Simulation summary

* GaAu6Cu (No. 139): DFT (r2SCAN) convex hull distance ΔE_hull 19 meV per atom, cohesive energy 3.47 eV/atom, total DOS at the Fermi energy 0.25 per eV per atom, bare Sommerfeld coefficient 4.72 mJ/(mol K²), density 16.56 g/cm³, formation enthalpy with spin-orbit coupling -0.060 eV/atom
* AlAg2La (No. 62): DFT (r2SCAN) convex hull distance ΔE_hull 43 meV per atom, cohesive energy 3.64 eV/atom, total DOS at the Fermi energy 0.58 per eV per atom, bare Sommerfeld coefficient 5.44 mJ/(mol K²), density 7.10 g/cm³
* Zn2YbP2 (No. 164): DFT (r2SCAN) convex hull distance ΔE_hull 0.0 meV per atom, cohesive energy 3.21 eV/atom, total DOS at the Fermi energy 0.15 per eV per atom, bare Sommerfeld coefficient 1.80 mJ/(mol K²), density 6.59 g/cm³, formation enthalpy with spin-orbit coupling -0.858 eV/atom
* MoNa3Br8 (No. 21): r2SCAN+U+rVV10 convex hull distance ΔE_hull 128 meV per atom, total DOS at the Fermi energy 0.18 per eV per atom, bare Sommerfeld coefficient 5.0 mJ/(mol K²), density 3.73 g/cm³
* B2 HfRu (No. 221): DFT (PBEsol) average linear thermal expansion coefficient at 300 K 6.187 10⁻⁶/K, overall Grueneisen parameter (T = 300 K) 1.660, isobaric heat capacity Cp at T = 300 K 48.24 J/(mol K), S(298.15 K) 67.58 J/(mol K)
* Sc6Mg2N (No. 225): DFT (PBEsol) min. optical phonon freq. at Γ (imag. as negative) 63.67 cm⁻¹, average linear thermal expansion coefficient at 300 K 9.685 10⁻⁶/K, overall Grueneisen parameter (T = 300 K) 1.010, isobaric heat capacity Cp at T = 300 K 212.58 J/(mol K), S(298.15 K) 253.98 J/(mol K)
* TlMgCe (No. 189): DFT (r2SCAN) convex hull distance ΔE_hull 0.0 meV per atom, cohesive energy 3.00 eV/atom, total DOS at the Fermi energy 0.06 per eV per atom, bare Sommerfeld coefficient 0.45 mJ/(mol K²), density 7.32 g/cm³, formation enthalpy with spin-orbit coupling -0.452 eV/atom
* Al3Sr3N5 (No. 2): r2SCAN, harmonic upper-to-lower edge frequency ratio of the lowest phonon band gap (r2SCAN, 1 if no gap) 1, zero-point vibrational energy (ZPVE) from the r2SCAN meta-GGA 70.0 meV per atom, entropy of lattice vibrations at 298 K at the r2SCAN level 210 J/(mol K)
* La2LiHO3 (No. 71): DFT (r2SCAN) molar heat capacity at constant volume at 50 K 24.5 J/(mol K), molar heat capacity at constant volume at 100 K 62.3 J/(mol K), molar heat capacity at constant volume at 200 K 108.5 J/(mol K), molar heat capacity at constant volume at 298 K 130.9 J/(mol K), molar heat capacity at constant volume at 600 K 158.2 J/(mol K), molar heat capacity at constant volume at 1000 K 168.0 J/(mol K)
* Pd5Sr4P5 (No. 63): DFT (r2SCAN) convex hull distance ΔE_hull 0.0 meV per atom, cohesive energy 4.25 eV/atom, total DOS at the Fermi energy 0.35 per eV per atom, bare Sommerfeld coefficient 11.3 mJ/(mol K²), density 6.07 g/cm³
* Ga2Ru4FeMg (No. 123): DFT (r2SCAN) convex hull distance ΔE_hull 45 meV per atom, cohesive energy 4.84 eV/atom, total DOS at the Fermi energy 0.78 per eV per atom, bare Sommerfeld coefficient 14.80 mJ/(mol K²), density 9.56 g/cm³
* Nb3Ti5 (No. 123): PBEsol+DMFT electronic specific heat coefficient Cel/T 42.272 mJ/(mol K²)
* FeNiS4 (No. 14): r2SCAN+DMFT at 600 K with a fixed double counting percentage of magnetic-ion-derived states at the poorer edge of the DMFT gap Eg, reported as 0 if Eg is zero or set by a wide band 0.00 %, electronic heat capacity coefficient by DMFT 21.18 mJ/(mol K²)
* Sn2MnTe4 (No. 12): r2SCAN+rVV10 molar heat capacity at constant volume at 50 K 99.4 J/(mol K), molar heat capacity at constant volume at 100 K 147.0 J/(mol K), molar heat capacity at constant volume at 200 K 166.6 J/(mol K), molar heat capacity at constant volume at 298 K 170.8 J/(mol K), molar heat capacity at constant volume at 600 K 173.6 J/(mol K), molar heat capacity at constant volume at 1000 K 174.3 J/(mol K)
* α-Sn4Ir: DFT (r2SCAN) phonon entropy Sph(50 K) 29.0 J/(mol K), phonon entropy Sph(100 K) 83.0 J/(mol K), phonon entropy Sph(200 K) 158.5 J/(mol K), phonon entropy Sph(298 K) 206.5 J/(mol K), phonon entropy Sph(600 K) 292.0 J/(mol K), phonon entropy Sph(1000 K) 355.5 J/(mol K)
* Al2Co2Ti (No. 139): PBEsol+DMFT electronic specific heat coefficient Cel/T 49.760 mJ/(mol K²)
* Ga2Si2O7 (No. 15), element: O: harmonic phonons in HSE06 (as a correction to r2SCAN's) upper-to-lower edge frequency ratio of the lowest phonon band gap (HSE06, 1 if no gap) 1.06, HSE06 zero-point energy 91.0 meV per atom, lattice vibrational entropy at 298 K from HSE06 harmonic phonons 163 J/(mol K), CV (298 K, harmonic, HSE06) 178 J/(mol K), average vibrational frequency of oxygen atoms with the HSE06 hybrid functional 528 cm⁻¹, HSE06-calculated mean force constant of the oxygen sublattice 348 N/m
* In3Ir2Sr2 (No. 12): DFT (r2SCAN) convex hull distance ΔE_hull 33 meV per atom, cohesive energy 4.06 eV/atom, total DOS at the Fermi energy 0.37 per eV per atom, bare Sommerfeld coefficient 6.09 mJ/(mol K²), density 8.84 g/cm³, formation enthalpy with spin-orbit coupling -0.470 eV/atom
* PdPtS2 (I4122): DFT (PBEsol) average linear thermal expansion coefficient at 300 K 3.455 10⁻⁶/K, overall Grueneisen parameter (T = 300 K) 0.636, isobaric heat capacity Cp at T = 300 K 87.00 J/(mol K), S(298.15 K) 112.44 J/(mol K)
* Ba3AlSn2 (Pnma): DFT (r2SCAN) convex hull distance ΔE_hull 55 meV per atom, cohesive energy 3.36 eV/atom, total DOS at the Fermi energy 0.19 per eV per atom, bare Sommerfeld coefficient 2.70 mJ/(mol K²), density 4.74 g/cm³, formation enthalpy with spin-orbit coupling -0.655 eV/atom
* ZrB12 (Fm-3m): PBEsol with the coupling to phonons electronic specific heat coefficient γ 4.75 mJ/(mol K²); vs measured: Sommerfeld coefficient = 4.4 mJ/(mol K²) (at low temperatures, from the heat capacity, on a single crystal)
* Sn2Au2PtGe2 (No. 12): DFT (r2SCAN) convex hull distance ΔE_hull 58 meV per atom, cohesive energy 3.99 eV/atom, total DOS at the Fermi energy 0.32 per eV per atom, bare Sommerfeld coefficient 5.25 mJ/(mol K²), density 11.13 g/cm³, formation enthalpy with spin-orbit coupling -0.161 eV/atom
* Mo4W5Ta (No. 123), +1.5% biaxial strain in the (001) plane: PBEsol+DMFT electronic specific heat coefficient Cel/T 11.52 mJ/(mol K²)
* Mn2Ru (Fd-3m): DFT (r2SCAN) convex hull distance ΔE_hull 294 meV per atom, cohesive energy 4.10 eV/atom, total DOS at the Fermi energy 1.08 per eV per atom, bare Sommerfeld coefficient 7.62 mJ/(mol K²), density 8.83 g/cm³